Calculated properties

AuSn$_{2}$ (Fm$\bar{3}$m) was studied in the learned potential PET-MAD, at its own relaxed structure and not DFT's, where its MLIP-relaxed volume equals 25.54 Å^3/atom, its ML-potential energy of formation for structures optimised with the same potential equals -0.066 eV/atom and its formation energy with respect to competing phases, with relaxations and energies from the same ML interatomic potential equals 25 meV atom⁻¹. Measurements on AuSn2 (ε, Pbca) find a formation enthalpy of -42.43 kJ/mol, or -0.1466 eV/atom (273 K). Measurements on AuSn2 (Pbca) find a volume of 23.72 Å³/atom (diffraction).
Within the learned potential PET-MAD, at its own relaxed structure and not DFT's, CaCu (P6$_{3}$/mmc) is found to have a MLIP-relaxed volume of 24.02 Å^3/atom, a ML-potential energy of formation for structures optimised with the same potential of -0.033 eV/atom and a formation energy with respect to competing phases, with relaxations and energies from the same ML interatomic potential of 78 meV atom⁻¹.
ZrF$_{4}$ (C2/m) was studied in the learned potential PET-MAD, at its own relaxed structure and not DFT's, where its MLIP-relaxed volume equals 12.24 Å^3/atom, its ML-potential energy of formation for structures optimised with the same potential equals -4.013 eV/atom and its formation energy with respect to competing phases, with relaxations and energies from the same ML interatomic potential equals 41 meV atom⁻¹. When ZrF4 (C2/c) is measured, the formation enthalpy is -445 kcal/mol (single crystal, 298 K). When ZrF4 (P42/m) is measured, the volume is 12.04 Å³/atom (293 K, diffraction).